Calculated properties

Ir-Ag compound IrAg7 in Fm-3m, at 12 gigapascals by r²SCAN+rVV10 -> D(E) averaged from about 0.2 eV below to about 0.2 eV above EF 0.366 states/eV per atom
Ca-In compound Ca2In in Cmcm by hybrid DFT (HSE06) (remark: doubtful: the cell's symmetry or starting geometry may have kept it from a lower structure) -> D(E) averaged from about 0.2 eV below to about 0.2 eV above EF 0.651 states/eV per atom
NbV2Sb (niobium vanadium antimonide) in Cmcm by MS1 -> D(E) averaged from about 0.2 eV below to about 0.2 eV above EF 0.789 states/eV per atom
Pt-Cu-Al compound Pt3CuAl2 in P3m1, lattice fixed to that of Ag3CuAl2 by DFT-PBEsol -> D(E) averaged from about 0.2 eV below to about 0.2 eV above EF 0.525 states/eV per atom
Cu2HfP2 (copper hafnium phosphide) in P-3m1, at 2 gigapascals by r²SCAN-L -> D(E) averaged from about 0.2 eV below to about 0.2 eV above EF 0.107 states/eV per atom
Fe-Co-Pd-Ni compound FeCoPdNi in P4mm, (110) face, 7.2 Å thin film by DFT-PBEsol -> D(E) averaged from about 0.2 eV below to about 0.2 eV above EF 0.964 states/eV per atom, spin polarization P close to the Fermi level -68.91 %, highest spin magnetic moment among all atomic sites 3.045 μ_B
sudovikovite (platinum diselenide) by OFR2 -> D(E) averaged from about 0.2 eV below to about 0.2 eV above EF 0.182 states/eV per atom, mean Fermi velocity ⟨vF⟩ 3.437 10⁵ m/s
Fe2CrCSn in P4/mmm, [001] axis strained uniaxially by +3% by hybrid DFT (HSE06) -> D(E) averaged from about 0.2 eV below to about 0.2 eV above EF 0.280 states/eV per atom, spin polarization P close to the Fermi level 18.18 %, highest spin magnetic moment among all atomic sites 3.350 μ_B
Mg-Nb-Ir-Ni compound MgNbIrNi in F-43m by LAK -> D(E) averaged from about 0.2 eV below to about 0.2 eV above EF 0.730 states/eV per atom, mean Fermi velocity ⟨vF⟩ 3.454 10⁵ m/s
Zr-Ga-Al compound ZrGaAl2 in I4/mmm, at 20 gigapascals by hybrid DFT (HSE06) -> D(E) averaged from about 0.2 eV below to about 0.2 eV above EF 0.238 states/eV per atom, mean Fermi velocity ⟨vF⟩ 8.199 10⁵ m/s
Co-Cu-Bi compound CoCuBi in F-43m by optPBE-vdW -> D(E) averaged from about 0.2 eV below to about 0.2 eV above EF 1.009 states/eV per atom, mean Fermi velocity ⟨vF⟩ 3.758 10⁵ m/s, spin polarization P close to the Fermi level -37.77 %, highest spin magnetic moment among all atomic sites 1.011 μ_B
Sc3ZnS (scandium zinc sulfide) in Cmcm by DFT (LDA) -> D(E) averaged from about 0.2 eV below to about 0.2 eV above EF 0.620 states/eV per atom
Ta-Al compound TaAl2 in P6/mmm by DFT-PBEsol -> D(E) averaged from about 0.2 eV below to about 0.2 eV above EF 0.697 states/eV per atom, mean Fermi velocity ⟨vF⟩ 3.769 10⁵ m/s
Pd-Au-Ag compound Pd5Au4Ag2 in P-1, (100) face, 9.5 Å thin film by DFT-PBEsol -> D(E) averaged from about 0.2 eV below to about 0.2 eV above EF 0.625 states/eV per atom
Mn-Sn compound Mn3Sn in P6_3/mmc, at 2 gigapascals by DFT-PBEsol -> D(E) averaged from about 0.2 eV below to about 0.2 eV above EF 1.072 states/eV per atom, spin polarization P close to the Fermi level 25.72 %, highest spin magnetic moment among all atomic sites 1.639 μ_B, E_MCA (positive: easy axis, negative: easy plane) -0.087 meV atom⁻¹, MAE per unit volume (positive for easy-axis anisotropy) -1.067 MJ/m³, orbital magnetic moment μL of the most magnetic species 0.019 μ_B; vs experimental value: Mn3Sn (P63/mmc) at ambient pressure: ordered moment = 3 μB (for Mn, by neutron diffraction)
La-Rh-Sn compound LaRhSn2 in Cmcm, (001) face, 4.6 Å thin film by rev-vdW-DF2 -> D(E) averaged from about 0.2 eV below to about 0.2 eV above EF 0.861 states/eV per atom
Y-Ru-Ni compound Y4Ru3Ni in I4/mmm by DFT (r2SCAN) -> D(E) averaged from about 0.2 eV below to about 0.2 eV above EF 0.552 states/eV per atom
TiSb3P in Pm by hybrid DFT (HSE06) -> D(E) averaged from about 0.2 eV below to about 0.2 eV above EF 0.439 states/eV per atom
Ir-Ru compound IrRu in R-3m by SCAN -> D(E) averaged from about 0.2 eV below to about 0.2 eV above EF 0.797 states/eV per atom, mean Fermi velocity ⟨vF⟩ 7.681 10⁵ m/s
Nb-Rh-Co-Ga compound NbRhCoGa in F-43m by DFT (r2SCAN) -> D(E) averaged from about 0.2 eV below to about 0.2 eV above EF 0.141 states/eV per atom, spin polarization P close to the Fermi level 99.13 %, highest spin magnetic moment among all atomic sites 1.647 μ_B
CuPtSb (copper platinum antimonide) in F-43m by mBEEF -> D(E) averaged from about 0.2 eV below to about 0.2 eV above EF 0.436 states/eV per atom, mean Fermi velocity ⟨vF⟩ 9.269 10⁵ m/s
HfTi2Cr2N5 (hafnium titanium chromium nitride) in R3m, -1.2% (10-10) biaxial strain by DFT-PBEsol -> D(E) averaged from about 0.2 eV below to about 0.2 eV above EF 0.358 states/eV per atom, spin polarization P close to the Fermi level -13.98 %, highest spin magnetic moment among all atomic sites 1.905 μ_B, strain energy 4.559 meV atom⁻¹, mean in-plane stress (negative in compression) -6.567 GPa
Ba-Ir compound BaIr in P6_3/mmc, (11-20) face, 7.9 Å thin film by DFT-PBEsol (remark: doubtful) -> D(E) averaged from about 0.2 eV below to about 0.2 eV above EF 0.602 states/eV per atom
TiTaCo3Ni in R3m by DFT-PBEsol -> D(E) averaged from about 0.2 eV below to about 0.2 eV above EF 1.416 states/eV per atom, spin polarization P close to the Fermi level -11.19 %, highest spin magnetic moment among all atomic sites 0.197 μ_B
ordered Al0.75In0.25Se in Pm-3m by optB88-vdW (remark: doubtful) -> D(E) averaged from about 0.2 eV below to about 0.2 eV above EF 0.533 states/eV per atom
Mg-V-Rh compound Mg3VRh4 in R-3m by DFT-PBEsol -> D(E) averaged from about 0.2 eV below to about 0.2 eV above EF 0.436 states/eV per atom
NbMoB2 (niobium molybdenum boride) in Amm2 by DFT (LDA) -> D(E) averaged from about 0.2 eV below to about 0.2 eV above EF 0.397 states/eV per atom, mean Fermi velocity ⟨vF⟩ 5.411 10⁵ m/s
Ag-Cu-Au-Sn compound Ag3CuAu2Sn2 in Amm2 by MS-PBEl -> D(E) averaged from about 0.2 eV below to about 0.2 eV above EF 0.268 states/eV per atom
Hf6NiSb2 in P-62m by HSE12s -> D(E) averaged from about 0.2 eV below to about 0.2 eV above EF 0.443 states/eV per atom
Nb-V compound Nb5V2 in I4/mmm by optB88-vdW -> D(E) averaged from about 0.2 eV below to about 0.2 eV above EF 1.554 states/eV per atom
Mg2InGa in P4/mmm by r²SCAN+rVV10 -> D(E) averaged from about 0.2 eV below to about 0.2 eV above EF 0.352 states/eV per atom
molybdenum diarsenide in C2/m, +0.8% (001) biaxial strain by r²SCAN+SOC -> D(E) averaged from about 0.2 eV below to about 0.2 eV above EF 0.352 states/eV per atom